DFT results

## SrAu2(SO4)4 (C2/c)
r2SCAN+rVV10 results
atomic volume: 15.3 Å³ per atom

## Pb2BrCl3 (Pmc21)
r2SCAN+rVV10 results
atomic volume: 26.5 Å³ per atom

## ZnSnF6 (Pn-3, cubic)
DFT-HSE06 results
atomic volume: 15.0 Å³ per atom
measured: ZnSnF6 (R-3): volume 13.55 Å³/atom (diffraction)

## B11 TiAu
DFT-PBEsol results
atomic volume: 16.4 Å³ per atom
measured: TiAu (Pm-3m): volume 17.23 Å³/atom (diffraction)